{"compound": "LaGdCu2O2Te2", "space_group": "P4mm", "method": "r2SCAN meta-GGA", "critical temperature for antiferromagnetic order [K]": 2.3, "mean-field critical temperature [K]": 5.9, "Weiss constant θ [K]": -6.7, "magnon band width [meV]": 0.44, "maximum spin wave speed c_max [km/s]": 0.19}
{"compound": "Co2MoAl", "space_group": "P4/mmm", "method": "r2SCAN meta-GGA", "remark": "The state that began with all its spins parallel has lost its moments, and lies 69 meV per spin above this order in r2SCAN, which is far less than parallel spins do in the model. So its spins don't follow the model, and none of these values can be relied on", "critical temperature for antiferromagnetic order [K]": 422, "mean-field critical temperature [K]": 635, "Weiss constant θ [K]": -791, "magnon band width [meV]": 401, "maximum spin wave speed c_max [km/s]": 98, "slowest spin-wave velocity vsw [km/s]": 66}
{"compound": "LiBaGdS3", "space_group": "Cmcm", "method": "r2SCAN meta-GGA", "critical temperature for antiferromagnetic order [K]": 2.7, "mean-field critical temperature [K]": 6.5, "Weiss constant θ [K]": -6.5, "magnon band width [meV]": 0.48, "maximum spin wave speed c_max [km/s]": 0.24}
{"compound": "Y2ScZn2", "space_group": "P4/mbm", "method": "r2SCAN meta-GGA", "critical temperature for antiferromagnetic order [K]": 57, "mean-field critical temperature [K]": 102, "Weiss constant θ [K]": 40, "magnon band width [meV]": 194, "maximum spin wave speed c_max [km/s]": 29, "slowest spin-wave velocity vsw [km/s]": 21}
{"compound": "TiVSe3", "space_group": "R-3", "method": "r2SCAN meta-GGA", "critical temperature for antiferromagnetic order [K]": 216, "mean-field critical temperature [K]": 361, "Weiss constant θ [K]": -277, "magnon band width [meV]": 71, "maximum spin wave speed c_max [km/s]": 25, "slowest spin-wave velocity vsw [km/s]": 17}
{"compound": "BiMnVO5", "space_group": "P-1", "measured": "Néel temperature = 11.5 K (roughly, by magnetic susceptibility and heat capacity)", "method": "r²SCAN+U", "critical temperature for antiferromagnetic order [K]": 34, "mean-field critical temperature [K]": 67, "Weiss constant θ [K]": -18, "magnon band width [meV]": 9.4, "maximum spin wave speed c_max [km/s]": 2.6, "slowest spin-wave velocity vsw [km/s]": 0.45}
{"compound": "NiMn3O8", "space_group": "R-3m", "method": "r²SCAN+U", "critical temperature for antiferromagnetic order [K]": 29, "mean-field critical temperature [K]": 63, "Weiss constant θ [K]": 43, "magnon band width [meV]": 22, "maximum spin wave speed c_max [km/s]": 1.2, "slowest spin-wave velocity vsw [km/s]": 0.56}
{"compound": "Mo2CoRu", "space_group": "I4/mmm", "method": "r2SCAN meta-GGA", "critical temperature for antiferromagnetic order [K]": 186, "mean-field critical temperature [K]": 221}
{"compound": "V2P2O7", "space_group": "C2/m", "method": "r²SCAN+U", "critical temperature for antiferromagnetic order [K]": 23, "mean-field critical temperature [K]": 116, "Weiss constant θ [K]": -115, "magnon band width [meV]": 14, "maximum spin wave speed c_max [km/s]": 5.0, "slowest spin-wave velocity vsw [km/s]": 1.5}
{"compound": "BaMoO3", "space_group": "P4/mmm", "method": "r2SCAN meta-GGA", "critical temperature for antiferromagnetic order [K]": 566, "mean-field critical temperature [K]": 743, "Weiss constant θ [K]": -375, "magnon band width [meV]": 292, "maximum spin wave speed c_max [km/s]": 99, "slowest spin-wave velocity vsw [km/s]": 55}
{"compound": "MnTaO4", "space_group": "P-1", "method": "r²SCAN+U", "critical temperature for antiferromagnetic order [K]": 15, "mean-field critical temperature [K]": 61, "Weiss constant θ [K]": -57, "magnon band width [meV]": 7.1, "maximum spin wave speed c_max [km/s]": 3.4, "slowest spin-wave velocity vsw [km/s]": 0.65}
{"compound": "Ba2YCu3O6F", "space_group": "Pmmm", "method": "r2SCAN meta-GGA", "critical temperature for antiferromagnetic order [K]": 230, "mean-field critical temperature [K]": 385, "Weiss constant θ [K]": -316, "magnon band width [meV]": 424, "maximum spin wave speed c_max [km/s]": 170, "slowest spin-wave velocity vsw [km/s]": 47}
{"compound": "ordered Zr0.5Ti0.5Zn2", "space_group": "Pmmm", "method": "r2SCAN meta-GGA", "critical temperature for antiferromagnetic order [K]": 123, "mean-field critical temperature [K]": 162, "Weiss constant θ [K]": 79, "magnon band width [meV]": 142, "maximum spin wave speed c_max [km/s]": 35, "slowest spin-wave velocity vsw [km/s]": 19}
{"compound": "NH4Ti(C2O4)2·2H2O", "space_group": "P6422", "method": "r²SCAN+U+rVV10", "critical temperature for antiferromagnetic order [K]": 23, "mean-field critical temperature [K]": 36, "Weiss constant θ [K]": -37, "magnon band width [meV]": 18, "maximum spin wave speed c_max [km/s]": 10}
{"compound": "Rb2CeMnO4", "space_group": "P2/m", "method": "r²SCAN+U", "critical temperature for antiferromagnetic order [K]": 3.7, "mean-field critical temperature [K]": 11, "Weiss constant θ [K]": 5.9, "magnon band width [meV]": 2.1, "maximum spin wave speed c_max [km/s]": 0.25}
{"compound": "strontium copper oxychloride", "space_group": "I4/mmm", "measured": "Néel temperature = 256 K (by neutron scattering), highest magnon energy = 310 meV", "method": "r2SCAN meta-GGA", "critical temperature for antiferromagnetic order [K]": 197, "mean-field critical temperature [K]": 403, "Weiss constant θ [K]": -268, "magnon band width [meV]": 467, "maximum spin wave speed c_max [km/s]": 150}
{"compound": "Co2As2O7", "space_group": "P-1", "method": "r²SCAN+U", "critical temperature for antiferromagnetic order [K]": 12, "mean-field critical temperature [K]": 31, "Weiss constant θ [K]": -31, "magnon band width [meV]": 5.8, "maximum spin wave speed c_max [km/s]": 2.2, "slowest spin-wave velocity vsw [km/s]": 0.70}
{"compound": "GdICl2", "space_group": "C2/m", "method": "r²SCAN+rVV10", "critical temperature for antiferromagnetic order [K]": 2.7, "mean-field critical temperature [K]": 7.1, "Weiss constant θ [K]": -7.3, "magnon band width [meV]": 0.52, "maximum spin wave speed c_max [km/s]": 0.24, "slowest spin-wave velocity vsw [km/s]": 0.02}